Computed values

| Crystal | Symmetry | Case | lab value | Functional | Remark | Result |
|---|---|---|---|---|---|---|
| Mn<sub>2</sub>AgAu<sub>6</sub> | C2/m, No. 12 | - | - | r2SCAN | - | magnetic moment 0.00 μ_B/atom |
| K<sub>2</sub>USb<sub>2</sub>S<sub>6</sub> | C2/m, No. 12 | - | - | r2SCAN+rVV10 | - | calculated minimum direct band gap 1.00 eV; calculated band gap in the presence of spin-orbit coupling 0.68 eV |
| ordered InSe<sub>0.125</sub>S<sub>0.875</sub> | Pm, No. 6 | Br on the S site (Br<sub>S</sub>) (site 1 of 7), 1/14 substitution | - | HSE06 | doubtful: it includes the strain energy of another functional's geometry | substitutional energy 1.20 eV |
| CaScGa<sub>2</sub> | P4/mmm, No. 123 | - | - | r2SCAN | - | atomic volume 21.2 Å³ per atom |
| InPuCl<sub>5</sub> | P1, No. 1 | - | - | r2SCAN+U | - | E<sub>f</sub> -1.85 eV atom⁻¹ |
| aluminum nitride | - | W on the Al site (W<sub>Al</sub>) | - | DD-RSH-CAM | - | E(+3/+2) - E<sub>VBM</sub> 2.02 eV; E<sub>CBM</sub> - E(+3/+2) 4.45 eV; E(+2/+1) - E<sub>VBM</sub> 2.59 eV; E<sub>CBM</sub> - E(+2/+1) 3.88 eV; E(+1/0) - E<sub>VBM</sub> 4.72 eV; donor ionization energy (+1/0) 1.75 eV |
| HfW2O8 | P213 | Cl on O's site, site 4a at 0.48 0.48 0.48, in the growth that favours it most | - | r2SCAN with HSE06 band edges | further charges may be stable | E<sub>form</sub> at the VBM (q = +1) -2.82 eV; E<sub>form</sub> at the VBM (q = 0) 1.05 eV |
| orthorhombic strontium stannate | Pnma, No. 62 | (010) face, terminated by SrO over O, from the bulk band edges | SrSnO3 (Pnma): surface ionisation energy 8.024 eV (film, 11 nm, in situ UPS) | r2SCAN | - | VBM depth below vacuum 4.42 eV |
| gadolinium orthogallate | Pnma, No. 62 | - | - | r2SCAN | - | thermal expansion coefficient along the a axis at 300 K 4.5 ppm/°C; thermal expansion coefficient along the b axis at 300 K 10.1 ppm/°C; c-axis CTE at 300 K 9.9 ppm/°C |
| tin-arsenic-antimony-selenium glass (15 at.% Sn, 50 at.% As, 5 at.% Sb and 30 at.% Se) | - | - | - | r2SCAN+rVV10 | a learned potential made the glass; its conductivities tend to be high | 300 K min. thermal conductivity (Cahill-Pohl) 0.33 W/m·K; high-temperature amorphous limit of thermal conductivity (Cahill–Pohl) 0.33 W/m·K; longitudinal acoustic (LA) sound velocity v<sub>LA</sub> 2.62 km s⁻¹; transverse elastic wave velocity 1.40 km s⁻¹ |
| ordered K<sub>1.5</sub>Na<sub>0.5</sub>Se | Ibam, No. 72 | - | - | r2SCAN+rVV10 shifted to the HSE06 gap | - | n<sub>a</sub>(589 nm) 2.00; n<sub>b</sub>(589 nm) 2.00; refractive index n<sub>c</sub> at 589 nm 1.98 |
| Ca2Ir2ZnAl3 | Cm | - | - | r2SCAN | - | elastic shear modulus 34.6 GPa; Young's modulus E 86.8 GPa; Poisson's coefficient ν 0.25; theoretical density 6.37 g cm⁻³; hydrostatic bulk modulus 56.5 GPa; Ranganathan–Ostoja-Starzewski anisotropy index 0.88 |